[DFT-r2SCAN] Ga5Zn2 (R-3m): average partial charge on zinc by Bader partitioning = -0.08 e, average partial charge on gallium by Bader partitioning = 0.03 e
[r2SCAN+rVV10 with HSE06 band edges] luzonite-type GaIn3As4 (P-43m), O_As center, at the defect's most favorable μ limit: formation energy for EF in the middle of the band gap = 1.76 eV
[DFT-r2SCAN] HfZr3Ni2 (Fmm2): small-sphere absorption in water over the 400–700 nm range = 16 μm²/μm³, small-sphere absorption in water over the 700–1350 nm range = 3.7 μm²/μm³
[DFT-r2SCAN] YBi2ScO6 (R3) (remark: signs depend on the cell's orientation): 33 component of the linear electro-optic tensor r = -12.7 pm/V, 13 component of the linear electro-optic tensor r = -11.0 pm/V, 51 component of the linear electro-optic tensor r = -10.2 pm/V, 22 component of the linear electro-optic tensor r = -4.77 pm/V, 41 component of the linear electro-optic tensor r = -1.10 pm/V, 11 component of the linear electro-optic tensor r = -0.99 pm/V
[r2SCAN+U] Fe3Cu2P6TeO24 (P1): slope of ln(magnetic moment) vs. ln(volume) = 0.02, modulus of hydrostatic compression = 72.4 GPa
[DFT (LDA)] C38-type manganese aluminum germanide, +2% (110) biaxial strain: cell volume per atom = 14.3 Å³ per atom [measured: unstrained MnAlGe (P4/nmm): volume = 15.15 Å³/atom (diffraction)]
[r2SCAN+rVV10] GaPSe4 (C2/c): gallium electric field gradient (Vzz) = -1.89 ×10²¹ V/m², asymmetry parameter of the electric field gradient at Ga = 0.88, modulus of the gallium nuclear quadrupole coupling e²Qq/h = 7.80 MHz, highest nuclear quadrupole resonance frequency of gallium = 4.37 MHz, phosphorus electric field gradient (Vzz) = -0.115 ×10²¹ V/m², asymmetry parameter of the electric field gradient at P = 0.04
[DFT-r2SCAN] GeAt4O12 (P-1): hull distance = 58 meV atom⁻¹, ρ = 7.41 g/cm^3, formation enthalpy with spin-orbit coupling = -0.405 eV/atom
[DFT-r2SCAN] SrGe3S4 (Pm): modulus of hydrostatic compression = 39.1 GPa
[DFT-r2SCAN] Ti5Zr (P-62m): calculated band-gap energy = 0.00 eV
[DFT-r2SCAN] ScZnAgF6 (P-31c), absolute temperature 300 K: 50% thermal conductivity accumulation frequency at 100 nm grain size = 49 cm^-1, 90% thermal conductivity accumulation frequency at 100 nm grain size = 312 cm^-1
[revPBE] rock-salt SmTe (Fm-3m), 4f electrons in the valence: orientation-averaged shear modulus G = 22.3 GPa, polycrystalline Young's modulus E = 54.1 GPa, ν_iso = 0.212, elastic modulus C11 = 84.3 GPa, elastic modulus C12 = 4.7 GPa, elastic modulus C13 = 4.7 GPa